Simulation summary

Au2Sb3 in R-3m, no. 166; DFT-r2SCAN; DOS at the Fermi level: 0.47 per eV per atom
CrHf3Se8 in R-3m; r2SCAN+rVV10; absolute value of eQV_zz/h at the hafnium nucleus: 437 MHz; highest ν_NQR(Hf): 88.1 MHz
cubic silver (100)/cubic barium oxide (100) stack; r2SCAN+rVV10 (remark: this method failed a lab check: work of separation); work of separation W_sep: 0.602 J m-2
Cs2TlAgBr4 in Cmcm, no. 63; r2SCAN+rVV10; mean Bader charge on cesium atoms: 0.84 e; mean Bader charge on thallium atoms: 0.67 e; mean Bader charge on silver atoms: 0.42 e; mean Bader charge on bromine atoms: -0.69 e
2H-AgCoO2; r2SCAN+U; optical permittivity ε_opt: 8.47; ionic dielectric constant: 2.22; optical refractive index: 2.91; n_max − n_min: 0.182; reflectance R (hν < Eg): 0.239; clamped-ion polarisability: 7.43 Å³ per formula unit
Sr2LaInTe4 in P2/m, no. 10; DFT-HSE06; calculated Eg^dir: 0.99 eV; calculated Eg^SOC: 0.35 eV; calculated minimum direct band gap with spin-orbit coupling: 0.96 eV
Ta4MoAs4 in I4/m; DFT-r2SCAN; compression modulus: 139 GPa
wurtzite GaP in P63mc, at 1 GPa; PBEsol+D4; lowest optical phonon frequency at Γ (imaginary shown as negative): 70.94 cm^-1; mean electronic dielectric constant ε∞: 10.23; direction-averaged n(0): 3.198; vs experiment: GaP (F-43m) at ambient pressure: refractive index 3.209 (at 775 nm); GaP (cubic, F-43m) at ambient pressure: electronic permittivity 9.1